First-principles data

crystal, space group, system, functional, remark, static dielectric constant ε_0, experiment
LiHS, Pmc21, -, PBEsol, -, 5.3, -
willemite-II Si3N4, -, ε_biax = -1.5% in the (110) plane, PBEsol, -, 9.6, unstrained Si3N4 (phase not stated): static permittivity = 7 (microwave)
ferroelectric LiNbO3, R3c, -, PBEsol, -, 38.6, "static permittivity = 28 (single crystal, 298 K, component along modulating field)"
tetragonal Ra2BaI3F3, "P4/nmm, #129", -, r²SCAN, -, 9.1, -
triclinic TaNb3O10, "P1, #1", -, r²SCAN, -, 35.2, -
cubic NaCaBi, "F-43m, #216", -, r²SCAN+rVV10, -, 10.1, -
orthorhombic Cs2Bi2ZnS5, "Pnma, #62", -, r²SCAN+rVV10, -, 26.7, -
rhombohedral InGa3P4, "R3m, #160", ε_biax = +1.5% in the (0001) plane, PBEsol, doubtful, 13.8, -
orthorhombic Si2N2O, "Cmc2_1, #36", ε_biax = -3% in the (001) plane, PBEsol, -, 6.3, "unstrained Si2N2O (orthorhombic, Cmc21): static permittivity = 6.1 (ceramic, sintered with Li2O additive)"
orthorhombic CsLi2Cl3, "Imm2, #44", -, r²SCAN, -, 6.0, -
elpasolite Cs2NaInF6, -, -, r²SCAN+rVV10, -, 6.2, -
orthorhombic BiSbO4, "Cmmm, #65", under uniaxial strain of +0.8% in the [010] direction, PBE, -, 25.0, "unstrained BiSbO4 (C2/c): static permittivity = 19.3 (powder, microwave dielectric measurement)"
orthorhombic BaHf2GeS6, "Pmc2_1, #26", -, r²SCAN, -, 17.2, -
tetragonal Pb2HfTiO6, "P4mm, #99", ε_biax = +1.5% in the (100) plane, PBE, -, 95.0, -
tetragonal TiSi2C3, "I-4m2, #119", ε_biax = -1% in the (001) plane, PBE, doubtful, 16.3, -
Sc4InAlN6, C2/m, +2% uniaxial strain along [001], PBE, doubtful, 59.0, -